First-principles data

DFT-r2SCAN run on TiRh4Zn3 in P4/mmm finished: shear modulus = 86.1 GPa, Young's modulus = 227 GPa, Poisson ratio = 0.31, density = 10.1 g/cm³, hydrostatic bulk modulus = 204 GPa, universal anisotropy index = 0.29
DFT-r2SCAN run on Sr2PdCu3Ga4 in P-4m2 finished: shear modulus = 26.5 GPa, Young's modulus = 70.6 GPa, Poisson ratio = 0.33, density = 6.55 g/cm³, hydrostatic bulk modulus = 71.0 GPa, universal anisotropy index = 1.1
r²SCAN+rVV10 run on In6Te11Se4 in Cm finished: shear modulus = 17 GPa, Young's modulus = 41 GPa
DFT-r2SCAN run on Lu2ZnS4 in Pnma finished: shear modulus = 34.7 GPa, Young's modulus = 90.0 GPa, Poisson ratio = 0.30, density = 5.68 g/cm³, hydrostatic bulk modulus = 74.1 GPa, universal anisotropy index = 0.03
DFT-r2SCAN run on C15 TaV2 in Fd-3m finished: shear modulus = 31 GPa, Young's modulus = 89 GPa [measured: shear modulus = 47.8 GPa (10 K, resonant ultrasound spectroscopy); TaV2 (alloy, Im-3m): Young's modulus = 143.8 GPa (295 K, resonant ultrasound spectroscopy)]
r²SCAN+rVV10 run on KSr7Bi3Te3 in R3 finished: shear modulus = 19 GPa, Young's modulus = 48 GPa
r²SCAN+U+rVV10 run on Na2Co2(C2O4)3·2H2O in P21/c finished: shear modulus = 14.5 GPa, Young's modulus = 38.2 GPa, Poisson ratio = 0.32, density = 2.53 g/cm³, hydrostatic bulk modulus = 27.5 GPa, universal anisotropy index = 1.9
DFT-r2SCAN run on LiTi3O6 in Cm finished: shear modulus = 71 GPa, Young's modulus = 189 GPa
DFT-r2SCAN run on Ag2CdGeS4 in I-42m finished: shear modulus = 16.3 GPa, Young's modulus = 44.9 GPa, Poisson ratio = 0.38, density = 4.77 g/cm³, hydrostatic bulk modulus = 61.5 GPa, universal anisotropy index = 0.72 [measured: Ag2CdGeS4 (orthorhombic): density = 4.827 g/cm³ (calculated from X-ray cell)]
r²SCAN+U run on AgCu2(O2)(SO4)2 in P-1 finished: shear modulus = 22 GPa, Young's modulus = 54 GPa
DFT-r2SCAN run on Pd2Au2Zn3 in C2/m finished: shear modulus = 38.6 GPa, Young's modulus = 106 GPa, Poisson ratio = 0.37, density = 12 g/cm³, hydrostatic bulk modulus = 130 GPa, universal anisotropy index = 2.0
r²SCAN+rVV10 run on Ga3AsS3 in R3m finished: shear modulus = 37 GPa, Young's modulus = 93 GPa
r²SCAN+U run on MnFe2CrO6 in P1 finished: shear modulus = 89 GPa, Young's modulus = 235 GPa
r²SCAN+rVV10 run on ZnSc2S4 in Fd-3m finished: shear modulus = 37 GPa, Young's modulus = 96 GPa
DFT-r2SCAN run on Mg3Rh2Cu in Cmmm finished: shear modulus = 60 GPa, Young's modulus = 153 GPa
DFT-r2SCAN run on Ba6AgZn5 in Cmmm finished: shear modulus = 14.6 GPa, Young's modulus = 36.2 GPa, Poisson ratio = 0.24, density = 5.13 g/cm³, hydrostatic bulk modulus = 23.3 GPa, universal anisotropy index = 0.11